## W2Co3Cu3 (space group #155)
EAM (force field) results
elastic constant C11: -75.07 GPa
elastic constant C12: 423.2 GPa
elastic constant C13: 112.5 GPa
elastic constant C33: 238.7 GPa
elastic constant C44: -133.6 GPa
highest zone-centre vibration of the computed cell: 327.8 cm⁻¹

## Cd2NH (space group R-3m)
PET-OMAD-S (machine-learned potential) results
elastic constant C11: 136.9 GPa
elastic constant C12: 85.23 GPa
elastic constant C13: 45.80 GPa
elastic constant C33: 103.3 GPa
elastic constant C44: 6.46 GPa

## Au3SnSb2 (space group #139)
PET-OMat-S (machine-learned potential) results
elastic constant C11: 86.83 GPa
elastic constant C12: 88.67 GPa
elastic constant C13: 37.29 GPa
elastic constant C33: 121.3 GPa
elastic constant C44: 0.16 GPa

## MgAg2GeO4 (space group #82)
MACE-MPA-0 (machine-learned potential) results
remark: doubtful: the cell is unstable against strain in DFT
elastic constant C11: 90.64 GPa
elastic constant C12: 95.40 GPa
elastic constant C13: 73.36 GPa
elastic constant C33: 94.61 GPa
elastic constant C44: 7.67 GPa

## MgFe2O4 (space group Imma)
B3LYP results
remark: in the model cell's axes, which needn't be the real crystal's
elastic constant C11: 302 GPa
elastic constant C12: 95.3 GPa
elastic constant C13: 129 GPa
elastic constant C33: 264 GPa
elastic constant C44: 102 GPa
elastic constant C66: 64.5 GPa

## monoclinic As2Te3
RPBE results
remark: it relaxed far from the starting structure; from a calculation that gave no moduli
elastic constant C11: 1.0 GPa
elastic constant C12: 0.4 GPa
elastic constant C13: 0.7 GPa
elastic constant C33: 13.6 GPa
elastic constant C44: 14.1 GPa
elastic constant C66: 0.1 GPa

## Mn3Sn (space group P63/mmc)
r2SCAN+rVV10 results
remark: in the listed cell's axes, as a mean over any domains of the calculated Cmcm structure
elastic constant C11: 129 GPa
elastic constant C12: 41.7 GPa
elastic constant C13: 42.5 GPa
elastic constant C33: 153 GPa
elastic constant C44: 38.8 GPa
elastic constant C66: 43.7 GPa
experiment: C13 = 18.1 GPa (hexagonal kagome, antiferromagnetic, single crystal, 300 K, resonant ultrasound spectroscopy), C33 = 165.3 GPa (hexagonal kagome, antiferromagnetic, single crystal, 300 K, resonant ultrasound spectroscopy), C44 = 52 GPa (hexagonal kagome, antiferromagnetic, single crystal, 300 K, resonant ultrasound spectroscopy), C66 = 50.8 GPa (hexagonal kagome, antiferromagnetic, single crystal, 300 K, resonant ultrasound spectroscopy)

## KLi2F3 (space group I4/mmm)
PBEsol results
remark: doubtful: the cell is unstable against strain in DFT
elastic constant C11: 50.72 GPa
elastic constant C12: 102.9 GPa
elastic constant C13: 14.39 GPa
elastic constant C33: 87.75 GPa
elastic constant C44: 17.58 GPa

## B4C (space group #8)
rev-vdW-DF2 results
remark: in the model cell's axes, which needn't be the real crystal's
elastic constant C11: 497 GPa
elastic constant C12: 101 GPa
elastic constant C13: 95.0 GPa
elastic constant C33: 550 GPa
elastic constant C44: 202 GPa
elastic constant C66: 184 GPa